DFT results

We ran DFT (r2SCAN) on In4NAs2Sb (R3m) and found that its frequency of the lowest Γ-point optical mode (negative values denote imaginary frequencies) is 30.30 cm-1.
We ran r2SCAN+rVV10 on Sr₂AuAs (Fm3̄m, #225) and found that its average Sr Bader charge is 1.40 e, its average Au Bader charge is -1.12 e and its average As Bader charge is -1.68 e.
When La₄CoCu (P2₁/m, #11) is calculated with DFT (r2SCAN), the occupation n_5d per La atom is 2.3, the lanthanum 5d band centre (filled states only, Fermi level at zero) is -1.36 eV, the occupation n_4f per La atom is 0.2, the lanthanum 4f band centre (filled states only, Fermi level at zero) is -1.22 eV, the occupation n_3d per Co atom is 7.9 and the cobalt 3d band centre (filled states only, Fermi level at zero) is -1.64 eV.
We ran DFT (r2SCAN) on PtCu6Zn2 (C2/m) and found that its V_zz at the Zn nucleus is 2.23 ×10²¹ V/m², its asymmetry parameter η of the Zn EFG tensor is 0.11, its Zn NQCC (absolute value) is 6.58 MHz and its highest Zn NQR frequency is 1.97 MHz.
When a neutral Mg-on-Zr antisite (next to 12 Zr) in MgZr3 (P4/mmm) (36-atom cell, Mg-rich) is calculated with DFT (r2SCAN), the energy of formation is 0.4 eV.
When La₂Zn₇Ge (P4̄m2, #115) is calculated with DFT (r2SCAN), the elastic constant C11 is 131 GPa, the elastic constant C12 is 37.8 GPa, the elastic constant C13 is 62.5 GPa, the elastic constant C33 is 113 GPa, the elastic constant C44 is 45.7 GPa and the elastic constant C66 is 34.7 GPa.
We ran r2SCAN+rVV10 with HSE06 band edges on nitrogen at the tellurium position (NTe) in Ag₂GaAlTe₄ (I4̄, #82) and found that its transition level ε(0/−1) measured from the VBM is 0.05 eV and its transition level ε(0/−1) measured down from the CBM is 1.59 eV.
We ran DFT (r2SCAN) on Pd₆Pt₅Cu (Cmmm, #65) and found that its g(E_F) is 1.61 per eV per atom.
When Cs2Sn3Se7 (C2/c) is calculated with r2SCAN+rVV10, the VBM-referenced center of mass of the occupied Se 4p partial DOS is -1.58 eV.
We ran r2SCAN+rVV10 on Sb₂TeSe₂ (P3̄m1, #164) and found that its calculated smallest direct gap is 0.67 eV.
When paracostibite (cobalt antimony sulfide) is calculated with DFT (r2SCAN), the volume is 17 Å^3/atom. Measurements on it find a volume of 16.90 Å³/atom (diffraction).
We ran HSE06 + SOC on n-type carriers in CuInHfS₄ (Imma, #74) and found that its 900 K Seebeck coefficient when doped to 1e+18 carriers per cubic centimeter is -546 uV/K, its 900 K Seebeck coefficient when doped to 1e+19 carriers per cubic centimeter is -352 uV/K, its 900 K Seebeck coefficient when doped to 1e+20 carriers per cubic centimeter is -180 uV/K and its 900 K Seebeck coefficient when doped to 1e+21 carriers per cubic centimeter is -78 uV/K.
When K₃BaCu₇S₆ (C2/m, #12) (at T = 300 K) is calculated with DFT (r2SCAN), the third- to second-order force ratio F_3/F_2 in percent at classical thermal displacements is 26, the percentage contribution of four-phonon processes to the scattering of heat-carrying phonons is 11 and the wave-like tunneling share of κ_L in percent is 18.
When BaGe2O5 (Cmce) is calculated with AMSET without the carriers' screening of phonons (r2SCAN's bands fitted to HSE06's, with spin-orbit coupling), the μ_p at 600 K from AMSET is 1 cm² V⁻¹ s⁻¹, the AMSET-calculated p-type power factor maximized over carrier concentration at 600 K is 1.3 μW/(cm K²), the AMSET-predicted Seebeck coefficient α at n_h = 10¹⁹ cm⁻³ and T = 600 K is 506 uV/K, the p-type zT_max at 600 K for an assumed κ_lat is 0.07, the μ_h (AMSET, 600 K, second-best axis) is 0.0 cm² V⁻¹ s⁻¹ and the polar optical phonon scattering rate of holes in the pure crystal at 600 K is 880.9 per ps.
When Sm₃Ga₂ (I4/mcm, #140) is calculated with DFT (r2SCAN), the distance between nearest gallium atoms is 2.78 angstrom and the first-neighbor distance r(Sm–Ga) is 2.98 angstrom.
When HfZr₂N₄ (Cmcm, #63) is calculated with hybrid DFT (HSE06), the volume is 12 Å^3/atom.
We ran DFT (r2SCAN) on NiZn₇ (Fm3̄m, #225) and found that its volume is 13 Å^3/atom.
When SrLa₅F₁₇ (Cm, #8) is calculated with DFT (r2SCAN), the average volume of strontium atoms by Bader partitioning is 16.4 Å3, the average volume of lanthanum atoms by Bader partitioning is 17.2 Å3 and the average volume of fluorine atoms by Bader partitioning is 13.3 Å3.
When cubic cadmium peroxide (at T = 300 K) is calculated with DFT (r2SCAN), the lattice thermal conductivity is 9.8 W m-1 K-1, the κ_lat without phonon-isotope scattering is 10 W m-1 K-1, the lattice thermal conductivity of a polycrystal with 100 nm grains is 5.9 W m-1 K-1, the lattice contribution to the thermal diffusivity is 3.6 mm²/s, the volumetric heat capacity at constant volume is 2.69 MJ/(m³ K) and the anharmonic phonon linewidth as a percentage of phonon frequency (weighted by heat capacity) is 1.9.
When Zn₂MnPd₂O₈ (C2/m, #12) is calculated with DFT (r2SCAN), the E_f is -1.2 eV/atom.
When Ca4AsI5 (C2/m) is calculated with r2SCAN+rVV10, the energy spacing of the two uppermost valence bands is 0.21 eV.
When BaNi₃ (R3̄m, #166) is calculated with PET-OMat-S (machine-learned potential), the volume is 20 Å^3/atom.
When CaMgAg₂Al₂ (P3̄m1, #164) is calculated with DFT (r2SCAN), the Im ε_inter at ħω = 0.5 eV is 34, the Im ε_inter at ħω = 0.75 eV is 25, the Im ε_inter at ħω = 1 eV is 17, the Im ε_inter at ħω = 1.25 eV is 15, the Im ε_inter at ħω = 1.5 eV is 18 and the Im ε_inter at ħω = 2 eV is 14.
We ran DFT (r2SCAN) on the (100) surface of GeVO(PO4) (Pna21) and found that its VBM depth below vacuum is 4.4 eV.